First-principles data

compound; symmetry; system; theory; remark; result; measured
La₁₁Cu₄Si₆ (lanthanum copper silicide); C2/m; -; r²SCAN; -; "PDOS(EF) of lanthanum 5d orbitals per eV per atom of La 0.70; PDOS(EF) of lanthanum 4f orbitals per eV per atom of La 0.058; PDOS(EF) of copper 3d orbitals per eV per atom of Cu 0.067; PDOS(EF) of silicon 3p orbitals per eV per atom of Si 0.16"; -
Cs₄MnF₆ (cesium manganese fluoride); R3̄c; -; r²SCAN+U; -; local magnetic moment on Mn 4.29 μB; -
Zr2CrNiIr2Al2; P-4m2; -; r²SCAN; -; crystal density 9.75 g/cm^3; -
α-O₂Te; -; B(Te), 1 in 8; r²SCAN; -; "calculated largest energy gap near the Fermi level 3.123 eV; calculated ε(lowest unoccupied) − ε(highest occupied) 0.000 eV"; undoped O2Te (P43212): band gap = 3.69 eV (powder, 295 K, diffuse reflectance)
Nb4GeC3; P63/mmc; -; r²SCAN; -; "Drude plasma energy ħΩ_p 4.21 eV; rms band velocity at the Fermi level 4.56 ×10⁵ m/s; ρ0 × λ 13.6 ×10⁻¹⁶ Ω m²; minimum plasma frequency 3.90 eV; largest principal value of ωp 4.36 eV; resistivity scaling figure of merit ρλ for the best axis 12.3 ×10⁻¹⁶ Ω m²"; -
Li₂Sc₂ZrSe₆ (lithium scandium zirconium selenide); C2/m; -; r²SCAN; -; "me* (DOS) 1.5 m₀; Nc at 300 K 4.8e+19 per cm³; splitting between the lowest and second-lowest conduction bands 0.30 eV; effective hole mass 0.51 m₀; effective hole mass for density of states calculations 1.1 m₀; valence-band effective DOS at 300 K 3e+19 per cm³"; -
FOSc; F4̄3m; -; GGA-PBEsol; -; calculated energy gap 4.69 eV; -
PbTe(100) with an AuSn₄(110) overlayer, coincidence cell 2; -; -; r²SCAN+rVV10 with HSE06 band edges; this method failed a lab check: a barrier's change between two metals on one substrate; barrier height ΦBp 0.507 eV; -
Cs3(HSeO4)(SeO4); P21/m; (001) surface, ending in O over Cs, from the bulk band edges; HSE; -; surface electron affinity (EA) 1.38 eV; -
Tm(NO3)3; P21/c; (201) surface, ending in 2 O (out of 5 O) over O (out of TmNO2), NO (out of N2O), N (out of N2O), Tm (out of TmNO2), 2 O (out of 5 O), O, 3 O (out of 5 O), NO2 (out of TmNO2), NO (out of N2O), N (out of N2O), TmNO (out of TmNO2), 3 O (out of 5 O) and O; r²SCAN+rVV10; 4f levels left out; "occupied surface-state energy relative to the VBM 0.79 eV; unoccupied surface-state position below the conduction band edge 0.43 eV; scalar surface stress ½ Tr f (positive if tensile) 0.2 N/m"; -
AlCuGeSe₄; I4̄; -; r²SCAN; -; "energy above hull (E_hull) 0.0 meV per atom; atomisation energy per atom 3.64 eV per atom; crystal density 4.85 g/cm^3"; AlCuGeSe4 (tetragonal): density = 4.76 g/cm³ (X-ray density)
Nb₃B₂ (niobium boride); P4/mbm; (100) facet, Nb-terminated, with B beneath; r²SCAN; -; surface energy γ 3.30 J/m²; -
Ba₂Cu₃P₄ (barium copper phosphide); Ibam; (010) facet, Ba-terminated, with P beneath; r²SCAN; -; WF 2.39 eV; -
CFe₂SnV; P4/mmm; -; WC; "not the ground state; doubtful: it includes the strain energy of another functional's geometry"; enthalpy of formation -0.10 eV per atom; -
O₈S₂ScTl; P3̄m1; -; r²SCAN; -; crystal density 3.84 g/cm^3; -
ordered In₀.₅Al₀.₅O; R3̄m; conduction electrons; r²SCAN + SOC; The undoped crystal's own electrons and holes change the coefficient by 10 μV/K or more up to 10¹⁸ per cm³ at 300 K, up to 10¹⁹ at 600 K and up to 10²⁰ at 900 K, and the second set's often at heavier doping and lower temperature too. Those values, of which some even have their sign reversed, hang on the gap, and on giving electrons and holes the same relaxation time. r2SCAN usually makes a gap too narrow. HSE06 gives these bands a gap of 0.38 eV; "S (300 K, doping 1e+18 cm⁻³) -326 μV K⁻¹; S (300 K, doping 1e+19 cm⁻³) -326 μV K⁻¹; S (300 K, doping 1e+20 cm⁻³) -159 μV K⁻¹; S (300 K, doping 1e+21 cm⁻³) -41 μV K⁻¹"; -
ScSe₃ (scandium selenide); Cmcm; -2.4% uniaxial strain along [010]; rev-vdW-DF2; -; "electronic density of states near the Fermi level (within about 0.2 eV) 0.230 states/eV per atom; E(ε) − E(0) 3.239 meV per atom; uniaxial stress (tension positive) -1.918 GPa"; -
TlIn₂Br₃ (thallium indium bromide); P2₁/m; -; r²SCAN+rVV10; -; "number of electrons in occupied 4p states per Br atom 5.3; Br 4p-band center vs. VBM (occupied states) -2.68 eV"; -
intermetallic MgAg₂Au₃; Cmmm; -; r²SCAN; metallic, and in good metals electrons carry most of the heat; "ratio of bulk to shear moduli (K/G) 4.08; vl 3.41 km s⁻¹; transverse wave speed cT 1.47 km s⁻¹; vm 1.66 km s⁻¹; Debye temperature (ΘD) 191 K; minimum lattice thermal conductivity 0.53 W/m-K"; -
Sr₂PtZnN (strontium platinum zinc nitride); P2₁/m; -; r²SCAN; -; "interband ε2 at 3 eV 9.5; interband ε2 at 5 eV 3.4"; -
ScRuNiSi₂ (scandium ruthenium nickel silicide); I4̄m2; -; SevenNet-0 (machine-learned potential); -; lowest zone-centre optic mode frequency (negative when imaginary) 116.0 cm^-1; -
intermetallic AmPd₂; Fd3̄m; -; r²SCAN; -; "local magnetic moment on Am 6.57 μB; local magnetic moment on Pd -0.04 μB"; -
Cr6AlGe; Pm-3; -; r²SCAN; -; calculated energy gap 0.00 eV; -
Bi₂MgRuO₆ (bismuth magnesium ruthenium oxide); P2₁/c; -; r²SCAN; -; conduction-band effective mass 6.40 m₀; -